Computed values

Q: What does r2SCAN+rVV10 give for NpFeCsS3 (space group Cmcm)?
A: The calculated band gap of the insulating spin channel is 2.64 eV.

Q: What does r2SCAN+U give for ScCrB2O6 (space group R-3)?
A: The single-crystal elastic constant C15 is -9.5 GPa.

Q: What does r2SCAN + spin-orbit coupling give for SnBeAg2S4 (space group I-4)?
A: The ratio of a-axis electrical conductivity to relaxation time at 900 K without doping is 0.0018 ×10¹⁸ per Ω m s and the undoped conductivity σ along lattice vector c divided by scattering time τ at 900 K is 0.0018 ×10¹⁸ per Ω m s.

Task: estimate the r2SCAN+rVV10 result for Pm-3m Mg3NF3(100) on P63/mmc MoTe2(0001).
Answer: work of separation (WoS) 0.41 J/m^2, smallest cross-interface atomic separation 3.25 Å and interface dipole barrier -0.22 eV

Q: What does r2SCAN+U give for CoAgF4 (space group C2/m)?
A: The E_above_hull is 29 meV/atom and the density ρ is 4.96 g/cm^3.

Q: What does r2SCAN give for V2NiGe (space group P21/m)?
A: The shear modulus G is 85.4 GPa, the Young modulus is 218 GPa, the Poisson coefficient is 0.28, the density ρ is 7.61 g/cm^3, the hydrostatic bulk modulus is 163 GPa and the A_U is 0.26.

Task: estimate the PBEsol result for InFe2B2 (space group Cmmm).
Answer: atomic volume 10.1 Å^3/atom

Task: estimate the r2SCAN+rVV10 result for ZnLa2S4 (space group Pnma) (at a temperature of 300 K).
Answer: median mean free path (MFP) of heat-conducting phonons 51 nm, median v_g (heat carriers) 1.9 km s⁻¹ and median relaxation time of heat-carrying phonons 21 ps

Q: What does r2SCAN+rVV10 give for HfY2Tl2Se6 (space group C2/m)?
A: The average atomic basin volume of thallium from Bader analysis is 31.5 Å^3, the average atomic basin volume of yttrium from Bader analysis is 15.1 Å^3, the average atomic basin volume of hafnium from Bader analysis is 13.4 Å^3 and the average atomic basin volume of selenium from Bader analysis is 35.0 Å^3.

Q: What does r2SCAN give for Ga4Ag4Mg3 (space group C2/m)?
A: The mean Bader charge on magnesium atoms is 1.59 e, the mean Bader charge on silver atoms is -0.69 e and the mean Bader charge on gallium atoms is -0.50 e.

Q: What does r2SCAN give for Mn2Pd2Pt (space group Immm)?
A: The N(E_F) with SOC is 0.42 per eV per atom.

Task: estimate the MACE-MPA-0 (machine-learned potential) result for In4Pd3Ir (space group P4/mmm) (remark: doubtful: it relaxed to a cell whose proportions differ from the given one's by over 8%; without LO-TO splitting).
Answer: highest optical phonon frequency at Γ 163 1/cm

Q: What does r2SCAN with HSE06 band edges give for interstitial Cu in delafossite GaCuO2 (at the chemical potential limit most favorable to the defect)?
A: The ΔH_f (E_F = E_VBM + E_g/2) is 2.57 eV.

Q: What does r2SCAN+rVV10 give for Ag2TlICl6 (space group P1)?
A: The calculated SOC-corrected minimum direct gap is 1.29 eV.

Q: What does GW (G0W0@HSE06) give for IrSr2H5 (space group I4mm) (+1.2% strain applied along the [001] axis)?
A: The calculated bandgap energy is 1.90 eV.

Task: estimate the r2SCAN+U result for Tl2InUI6 (space group R3).
Answer: 300 K effective density of valence-band states N_V 6.2e+19 cm^-3, valence-band separation E_v1 − E_v2 within the VBM spin channel 0.04 eV and energy separation between the spin-up and spin-down valence-band maxima 0.67 eV

Q: What does r2SCAN give for Zn3SiAs4 (space group Pmn21)?
A: The mean Bader charge on zinc atoms is 0.54 e, the mean Bader charge on silicon atoms is 1.30 e and the mean Bader charge on arsenic atoms is -0.73 e.

Task: estimate the LDA result for chalcopyrite CdSiAs2 (space group I-42d).
Answer: enthalpy of formation -0.11 eV atom⁻¹
Experimentally, it has a formation enthalpy of -74.5 kJ/mol, or -0.193 eV/atom.

Q: What does r2SCAN+D3(BJ) give for GaTe (space group R-3m)?
A: The atomic volume is 30.5 Å^3/atom.
Experiment gives GaTe (C2/m) a volume of 29.94 Å³/atom (diffraction).

Q: What does r2SCAN give for the (101) surface of Sc2Te (space group Pnma) (ending in Sc over Sc, Te, Sc, Te and Sc)?
A: The surface energy is 1.04 J/m^2.

Q: What does r2SCAN + spin-orbit coupling give for Rb6MgF8 (space group Fm-3m)?
A: The valence-band spin-splitting energy is 0.00 meV, the valence-band spin-splitting strength α_v is 0.00 eV Å, the spin splitting of the conduction band is 0.00 meV and the spin-splitting parameter α of the conduction band is 0.00 eV Å.

Q: What does PBE give for HgF (space group I4/mmm)?
A: The enthalpy of formation is -1.20 eV atom⁻¹.
Experiment gives it a formation enthalpy of -485.3 kJ/mol for Hg2F2 (298.15 K).

Q: What does r2SCAN give for IrCo2Si2 (space group P3m1)?
A: The magnetic moment is 0.46 μ_B/atom.

Task: estimate the r2SCAN result for MgNaKH4 (space group Cmcm).
Answer: E_above_hull 37 meV/atom, atomisation energy per atom 2.16 eV atom⁻¹ and density ρ 1.54 g/cm^3

Q: What does r2SCAN give for Zn2Rh3Nb (space group P4/mmm)?
A: The magnitude of C_Q(Zn) is 1.33 MHz and the frequency of the uppermost Zn NQR line is 0.399 MHz.

Q: What does PBEsol give for NiRb3H6 (space group Fm-3m)?
A: The DOS near E_F (about ±0.2 eV) is 0.318 states/eV per atom, the arithmetic mean of the Voigt and Reuss shear moduli is 10.75 GPa, the E_Hill is 27.44 GPa, the stiffness matrix element C11 is 35.00 GPa, the stiffness matrix element C12 is 13.08 GPa and the stiffness matrix element C44 is 10.62 GPa.

Task: estimate the HISS result for the (010) surface plane of LuSeO3Cl (space group Pnma) (slab thickness = 10.2 Å).
Answer: calculated lowest direct bandgap 6.690 eV

Q: What does r2SCAN give for GaCu2Sr (space group Pmmn)?
A: The Fermi-level density of states is 0.46 per eV per atom.

Q: What does r2SCAN+rVV10 give for CePu2Br6 (space group C2/m)?
A: The atomic volume is 32.3 Å^3/atom.

Task: estimate the SevenNet-0 (machine-learned potential) result for Fe7CoB4 (space group Amm2) (pressure: 9 GPa).
Answer: atomic volume 8.6 Å^3/atom

Task: estimate the r2SCAN result for Mo4TaTiSc4C10 (space group P-3m1).
Answer: enthalpy of formation -0.55 eV atom⁻¹

Q: What does r2SCAN give for SrBaTe2 (space group P4/mmm) (pressure: 1 GPa)?
A: The softest optical mode frequency at q = 0 (negative if unstable) is 44.49 1/cm, the average κ_L at 300 K is 7.001 W m⁻¹ K⁻¹, the lattice thermal conductivity κ_⊥ (normal to c) at 300 K is 7.280 W m⁻¹ K⁻¹, the κ_L along the c axis at 300 K is 6.444 W m⁻¹ K⁻¹ and the Tr(κ_L)/3 at 300 K with zero isotopic mass variance is 7.181 W m⁻¹ K⁻¹.